Calculated properties

Q: What does r2SCAN give for orthorhombic NaAcSiSe4 in Ama2?
A: The volume is 27.8 Å³/atom.

Measurements on AlN (F-43m) find a smallest direct gap of 5.93 eV (film, spectroscopic ellipsometry).
Q: What does HSE06 give for zinc-blende aluminum nitride?
A: The computed smallest direct gap is 5.834 eV.

Task: estimate the HSE06 result for tetragonal CsPbClF2 in P4mm.
Answer: computed least direct gap 4.31 eV

Q: What does r2SCAN give for Chevrel-phase HgMo6S8?
A: The net magnetic moment is 0.00 μB/atom.

Task: estimate the PET-OMat-S (machine-learned potential) result for tetragonal ordered Zn0.5Cd0.5S in P-4m2.
Answer: volume 23.0 Å³/atom

Task: estimate the PET-MAD, quasi-harmonic to first order, on a structure that the potential relaxed and DFT didn't result for Hf3Zr3IrAl2 in P-62m.
Answer: mean linear thermal expansion at 300 K by a learned potential 6.1 10⁻⁶/K, mean linear thermal expansion from 300 to 1000 K by a learned potential 6.3 10⁻⁶/K, thermal expansion along a at 300 K by a learned potential 1.7 10⁻⁶/K and thermal expansion along b at 300 K by a learned potential 1.7 10⁻⁶/K

As measured, KFeO2 (Pbca) has an ordered moment of 3.91 μB (for Fe, neutron powder diffraction).
Q: What does PBE give for orthorhombic KFeO2 (potassium ferrite) in Pna21?
A: The largest atomic moment is 3.19 μB, the magnetisation is 0.00 T and the lead of parallel spins over the best other order is -655 meV per magnetic atom.

Task: estimate the MS2 result for tetragonal ordered Sc0.5In0.5N in P4/mmm.
Answer: volume 12.0 Å³/atom

Q: What does HSE06 give for hexagonal Fe2SbTe in P-6m2?
A: The largest spin moment on one atom is 2.526 μB.

Q: What does HSE06 with spin-orbit coupling give for trigonal Bi3TeI7 in P3m1?
A: The excess of the least direct gap over the band gap with spin-orbit coupling in HSE06 is 0.11 eV and the valley splitting of the valence edge in HSE06 is 24 meV.

Task: estimate the r2SCAN+U result for tetragonal Mn2OCl2 in I-4m2.
Answer: density 3.12 g/cm³ and energy above competing phases 90 meV/atom

Task: estimate the rSCAN result for cubic Au2S (aurous sulfide) in Pn-3m (pressure: 1 GPa).
Answer: hole mass (harmonic mean over directions) 0.470 m_e

Task: estimate the r2SCAN+rVV10 result for Ca3AsBr3 in Pm-3m.
Answer: density 3.54 g/cm³, energy above competing phases -13 meV/atom and cohesive energy 4.07 eV/atom

Task: estimate the r2SCAN result for rhombohedral BaPbSn2 in R-3m.
Answer: volume 32.8 Å³/atom

Q: What does a learned potential, at 300 K with vibrations, on a structure that the potential relaxed and DFT didn't give for cubic LuIr2In in Fm-3m?
A: The volume at 300 K with vibrations by a learned potential is 17.40 Å³ per atom.

Q: What does r2SCAN+rVV10 give for cubic Rb2Sn2O3 in Pm-3m?
A: The density-of-states mass of the electrons is 1.93 mₑ, the electron mass in the lightest direction is 0.64 mₑ, the electron mass in the heaviest direction is 0.64 mₑ, the electrons' distance to the next band at their edge is 0.86 eV, the density-of-states mass of the holes is 0.52 mₑ and the hole mass in the lightest direction is 0.56 mₑ.

Q: What does HSE06 give for monoclinic SbPO4 (antimony(III) phosphate) in P21/m?
A: The formation energy is -1.94 eV/atom.

Task: estimate the r2SCAN+rVV10 result for rhombohedral Cs3Zr4Se8 in R3m.
Answer: net magnetic moment 0.00 μB/atom

Q: What does r2SCAN give for RbCu3Br4 in P2?
A: The volume is 28.3 Å³/atom.

Q: What does Boltzmann equation in PET-MAD, on a structure that the potential relaxed and DFT didn't give for tetragonal Rb2Li2TiTe4 in P42/mcm (temperature: 300)?
A: The mean lattice thermal conductivity at 300 K by the Boltzmann equation in a learned potential is 0.34 W/(m K), the lattice thermal conductivity in its best direction at 300 K by the Boltzmann equation in a learned potential is 0.38 W/(m K), the lattice thermal conductivity in its worst direction at 300 K by the Boltzmann equation in a learned potential is 0.26 W/(m K), the ratio of the best direction's lattice thermal conductivity to the worst's at 300 K by the Boltzmann equation in a learned potential is 1.48, the mean lattice thermal conductivity with one isotope of each element at 300 K by the Boltzmann equation in a learned potential is 0.35 W/(m K) and the mean width of the phonons, as a share of their frequency, at 300 K by the Boltzmann equation in a learned potential is 5.3 %.

Task: estimate the HSE06 result for MgAl2Se4 in R-3m.
Answer: computed band gap 2.08 eV

Task: estimate the r2SCAN result for monoclinic KCuFeF6 in P21/c.
Answer: largest atomic moment 3.97 μB, magnetisation 0.00 T and lead of parallel spins over the best other order -32 meV per magnetic atom

Task: estimate the LDA result for orthorhombic B5P2As2Sb in Imm2.
Answer: mean electron effective mass 0.33 m_e

Task: estimate the r2SCAN+rVV10 result for tetragonal Cs2CdO2 in I4/mmm.
Answer: hole mass in the heaviest direction 2.22 mₑ, holes' distance to the next band at their edge 0.17 eV, electrons' least distance to the next band, among the states near their edge 1.78 eV, holes' least distance to the next band, among the states near their edge 0.00 eV, distance from the electrons' edge to the other spin's 0.00 eV and distance from the holes' edge to the other spin's 0.00 eV